Calculated properties

Calculations on Al4PSb3 in Pmm2 (+2% biaxial strain in the (001) plane, other dimensions held) with HSE06@PBE yield a calculated direct gap Eg,dir of 1.251 eV.

With r²SCAN, we obtain for Ga₃Ni₂ in P3̄m1 a net spin moment of 0.00 μB/atom.

Calculations on Na2MgGeO4 in Pc with r²SCAN yield a density of 3.22 g/cm^3, an E_compound − E_competing phases of -6 meV per atom and a cohesive energy of 4.60 eV per atom.

Calculations on Sn2PbSi5 in Cm with GFN1-xTB (tight binding) yield a bulk modulus K of 54 GPa.

Calculations on CdHg₃S₄ in P4̄3m with GGA-PBEsol yield a G_VRH of 16.05 GPa, a Hill-averaged Young's modulus of 44.23 GPa, a highest Γ-point phonon frequency of the simulation cell of 278.1 cm⁻¹, a ΔE_mix vs. F4̄3m HgS and F4̄3m CdS of 3.011 meV per atom, a Poisson's ratio from the Hill-averaged bulk and shear moduli of 0.378 and a longitudinal wave velocity of the polycrystalline aggregate of 3.447 km s⁻¹.

Calculations on the (001) surface of Be₄CsLaN₄ in P4/nbm with r2SCAN+rVV10 yield a surface energy σ of 0.47 J m-2.

Calculations on Ta2Re3 in R-3m with GGA-PBEsol yield a lowest zone-centre optic mode frequency (negative when imaginary) of 140.6 cm⁻¹, a basal-plane resistivity due to electron-phonon scattering at room temperature of 13.76 μΩ-cm, a c-axis electron-phonon resistivity at room temperature of 13.35 μΩ-cm, a λe-ph of 0.518 and an electron mean free path at room temperature of 7.045 nm.

With GW (G0W0@PBEsol), we obtain for Li₂O in Fm3̄m ((111) biaxial strain, ε = -1.2%) a calculated direct gap Eg,dir of 7.999 eV.

Calculations on CrI₅Ni in Cm with r2SCAN+rVV10 yield an E_f of -0.43 eV per atom.

With PET-OMAD-S (machine-learned potential), we obtain for wurtzite BP in P63mc a G_VRH of 137.6 GPa, a Hill-averaged Young's modulus of 321.8 GPa, an elastic stiffness constant C11 of 359.8 GPa, an elastic stiffness constant C12 of 80.84 GPa, an elastic stiffness constant C13 of 42.25 GPa and an elastic stiffness constant C33 of 412.0 GPa. In experiments on BP (F-43m), the shear modulus is 157 GPa (polycrystal, derived from nanoindentation modulus and X-ray bulk modulus) and the Young's modulus is 324 GPa.

With r²SCAN, we obtain for Rh₂Sb₂Sr in I4/mmm an atomic volume of 22.9 Å^3/atom.

Calculations on gamma-In₂S₃ in P3̄m1 with r²SCAN yield an electronic part of the relative permittivity (εel) of 6.84. Experimentally, In2S3 (I41/amd) has an electronic permittivity of 6.5.

With PET-MAD-S 1.6 (machine-learned potential), we obtain for Pb2SnSe2Te in I4/mmm a lowest zone-centre optic mode frequency (negative when imaginary) of 19.15 cm⁻¹.

With AFQMC on cohesion (with the RPA's size correction), we obtain for Li₂O₃Si in Cmc2₁ an AFQMC cohesive energy of 5.50 eV per atom and a relative correlation contribution to the cohesive energy of 30 %.

Calculations on AuAg2In in P3m1 with GGA-PBE yield a DOS within ~0.2 eV of EF of 0.207 states/eV per atom.

Calculations on HISr in P4/nmm with HSE yield a calculated bandgap of 4.05 eV.

With PBE+D3(BJ), we obtain for a free-standing 2D crystal of As₂Br₂ScV in Pm (layer number N = 1) an energy of cleavage of 0.41 J m-2.

Calculations on MoO₆Ra₂Sr in I4/m (compare: mixture) with LDA against the same mixture yield an E(compound) − E(competing-phase mixture) in DFT-LDA of -67 meV per atom.

With r²SCAN, we obtain for NbTaMo2 in Fm-3m (on the lattice of NbWMo2) a DOS within ~0.2 eV of EF of 0.553 states/eV per atom, an isotropically averaged Drude plasma energy of 8.361 eV and a direction-averaged ρλ of 6.587 10⁻¹⁶ Ω m².

Calculations on MnSe₂Tl₂ in C2/m with r2SCAN+rVV10 yield a net spin moment of 0.00 μB/atom.

Calculations on cubic AlN in F4̄3m with GGA-PBEsol yield a bulk modulus K of 201 GPa. In the lab, AlN (wurtzite, P63mc) shows a bulk modulus of 210 GPa (300 K).

With GGA-PBEsol, we obtain for Mo₂TaTi in P2/m a lowest zone-centre optic mode frequency (negative when imaginary) of 139.3 cm⁻¹, a λe-ph of 0.807 and an electron mean free path at room temperature of 3.782 nm.

With GGA-PBEsol, we obtain for Cu₂H₂Pd in I4/mmm (at the lattice parameters of Li₂PdH₂) a DOS within ~0.2 eV of EF of 0.251 states/eV per atom, an isotropically averaged Drude plasma energy of 4.678 eV, a Drude ħω_p (ab-plane component) of 5.130 eV, a ħω_p,c of 3.607 eV, a direction-averaged ρλ of 14.38 10⁻¹⁶ Ω m² and a (ρλ)_ab of 11.28 10⁻¹⁶ Ω m².

With r2SCAN+rVV10, from the optical spectrum, we obtain for HfKSSe in P2₁/m a Drude plasma energy ħω_p of 3.29 eV.

With PET-OMAD-S (machine-learned potential), we obtain for BiMg₆Sb₃ in Cm a transverse wave speed cT in a polycrystalline solid of 1.984 km s⁻¹ and a θD^el of 222.8 K.

With r2SCAN+rVV10, we obtain for trigonal Bi₂Pt in P31m a photon-energy span of the hyperbolic band of 0.00 eV, a CIELAB chroma of 1, a color coordinate L* of 83, a redness (a*) of -1, a CIELAB b* of 1 and a plasma energy (minimum over polarisation directions) of 3.05 eV.

With the learned potential PET-MAD, at its own relaxed structure and not DFT's, we obtain for CK₄O₅ in P2₁ an average atomic volume at the MLIP-relaxed geometry of 18.49 Å^3/atom, an E_form (relaxed and evaluated with an ML potential) of -1.598 eV per atom and a distance to the convex hull for the structure optimised solely with a machine-learnt potential of 34 meV per atom.

With DFT-LDA, we obtain for BrI₃Li₄ in Pm3̄m an average high-frequency dielectric constant of 4.281, a long-wavelength index of refraction (isotropic average) of 2.069 and a birefringence (ne − no) of 0.000.

Calculations on As₃HgSi₅Tl in P3m1 with r2SCAN+rVV10 yield an atomic volume of 23.9 Å^3/atom.

With r²SCAN, we obtain for BiCuF₆ in R3̄ a calculated bandgap of 0.96 eV.

Calculations on Li₂PbPd in F4̄3m with r²SCAN yield a 300 K resistivity of 8-nm-wide square nanowires calculated with the r²SCAN functional of 23.6 μΩ-cm.

With r2SCAN+rVV10, we obtain for Na₃O₄P in Cmcm a net spin moment of 0.00 μB/atom.